First-principles data

We ran DFT-r2SCAN on AlDy2Si2 in Immm, no. 71 and found that its volume is 20.2 A^3/atom. We ran DFT-r2SCAN on MnCo3Ge2 in Immm and found that its volume is 11.7 A^3/atom. When ScLiSe2 in I41/amd, no. 141 is calculated with DFT-r2SCAN, the volume is 20.5 A^3/atom. We ran r²SCAN+rVV10 on Be2SrAs2 in P-3m1, no. 164 and found that its volume is 18.9 A^3/atom. We ran DFT-PBEsol on Pt6GeGaSi in P-6 and found that its volume is 14.9 A^3/atom. We ran DFT-r2SCAN on NbTa3C4 in R-3m, no. 166 and found that its volume is 11.2 A^3/atom. When ZnBeS2 in P3m1, no. 156 is calculated with WC, the volume is 16.7 A^3/atom. We ran DFT-PBE on Eu9O8Cl2 in R-3m, no. 166 and found that its volume is 18.5 A^3/atom. When BaCsF3 in Cmcm, no. 63 is calculated with DFT-r2SCAN, the volume is 24.2 A^3/atom. When Re3Ta in Pm-3m, no. 221 (no spin) is calculated with DFT-r2SCAN, the volume is 15.5 A^3/atom. When BaMnCuP2 in Cmme is calculated with DFT-r2SCAN, the volume is 20.0 A^3/atom. We ran r²SCAN+rVV10 on TaReO6 in P21 and found that its volume is 12.9 A^3/atom. We ran r²SCAN+rVV10 on TaCsO2F2 in P4/mmm, no. 123 and found that its volume is 16.7 A^3/atom. We ran PET-OMAD-S+D3(BJ) (machine-learned potential) on MgCdS2 in P3m1 (-1.5% uniaxial strain along [0001]) and found that its volume is 22.8 A^3/atom. We ran DFT-r2SCAN on Rh2PtSrO6 in C2/m, no. 12 and found that its volume is 14.0 A^3/atom. We ran DFT-r2SCAN on wurtzite ZnO in P63mc, no. 186 (+2% biaxial strain in the (0001) plane) and found that its volume is 12.1 A^3/atom. Measurements on unstrained ZnO (P63mc) find a volume of 11.90 Å³/atom (293 K, diffraction).